Calculated properties

At the r2SCAN level, MnPt5Sb (P4/mmm, #123) shows a net spin moment of 0.7 μ_B/atom. According to r2SCAN, Mn5Co2Al (Pmn2_1, #31) has a net spin moment of 0.0 μ_B/atom. According to r2SCAN+rVV10, Ti3S4F (P1, #1) has a net spin moment of 0.0 μ_B/atom. According to r2SCAN+U, Cu3SnF8 (C222, #21) has a net spin moment of 0.1 μ_B/atom. At the r2SCAN level, MnAlSi (P4/nmm, #129) shows a net spin moment of 0.6 μ_B/atom. According to r2SCAN, MnV2Se2S2 (C2/m, #12) has a net spin moment of 0.1 μ_B/atom. Measurements on unstrained Co2FeAl (L2_1 Heusler, partly disordered, Fm-3m) find a saturation moment per atom of 1.323 μB (SQUID magnetometry). At the LDA level, Co2FeAl (Fm-3m) (-3% biaxial strain in the (001) plane, other dimensions held) shows a net spin moment of 1.2 μ_B/atom. At the optPBE-vdW level, Na2ScTiO4 (P2/m, #10) shows a net spin moment of 0.1 μ_B/atom.